Calculated properties

C14H24FeKN8 (I4/m) / r²SCAN+rVV10 / volume: 9.3 Å³ per atom; vs experimental value: volume = 9.90 Å³/atom (298 K, diffraction)
Cu2NiSnSe4 (C2) / r2SCAN / volume: 22.3 Å³ per atom
AgYS2 (I41/amd) / PBEsol / volume: 20.9 Å³ per atom
CaGaF5 (C2/c) / r²SCAN+rVV10 / volume: 13.8 Å³ per atom
tetragonal CoZrSi (P4/nmm) / r2SCAN / volume: 14.9 Å³ per atom
orthorhombic Mn2Ti3Si3 (Cmcm) / r2SCAN / volume: 14.4 Å³ per atom
triclinic C9H11Cl3N2O5 (P-1) / r²SCAN+rVV10 / volume: 10.7 Å³ per atom
tetragonal AgLiZr (P4/nmm) / r²SCAN+SOC / volume: 18.9 Å³ per atom
rhombohedral Ti7Sr2O16 (R-3) / r2SCAN / volume: 10.7 Å³ per atom
rhombohedral Mg2SrSb2O8 (R-3), +1.5% biaxial strain parallel to (0001) / HSE06 / volume: 13.7 Å³ per atom
tetragonal Co2Zr3Mg (P4/mmm) / EAM (force field) / volume: 18.1 Å³ per atom
Ru7Ir (Fmm2) / PBEsol / volume: 13.4 Å³ per atom
orthorhombic Zn2Pt2IrNiTa2 (C222) / PBEsol / volume: 14.4 Å³ per atom
rhombohedral Al2In2PSb3 (R3m), -3% biaxial strain parallel to (0001) / AM05 / volume: 28.7 Å³ per atom
tetragonal Ta2SrK2O7 (I4/mmm), at 9 GPa / LDA / volume: 12.9 Å³ per atom; vs experimental value: Ta2SrK2O7 (I4/mmm) at ambient pressure: volume = 14.42 Å³/atom (diffraction)
ZnLuAlTe4 (I-4) / HSE06 / volume: 35.3 Å³ per atom
monoclinic In6Sb3Te2Se (C2/m) / PBEsol / volume: 27.4 Å³ per atom
scheelite-type NdAsO4 / r2SCAN / volume: 12.7 Å³ per atom
cubic Zn2TlKF6 (Fm-3m) / optB88-vdW / volume: 14.1 Å³ per atom
tetragonal IrLa2Ca2 (P4/mmm) / r2SCAN / volume: 37.0 Å³ per atom
K2CdMnBr6 (P21/c) / r²SCAN+U+rVV10 / volume: 29.3 Å³ per atom
rhombohedral Al2Sc2Si3 (R-3m) / r2SCAN / volume: 19.1 Å³ per atom
tetragonal AlAgPd2 (P4/mmm) / HSE03 / volume: 15.2 Å³ per atom
monoclinic Y2Sb2O (C2/m) / r²SCAN+rVV10 / volume: 24.5 Å³ per atom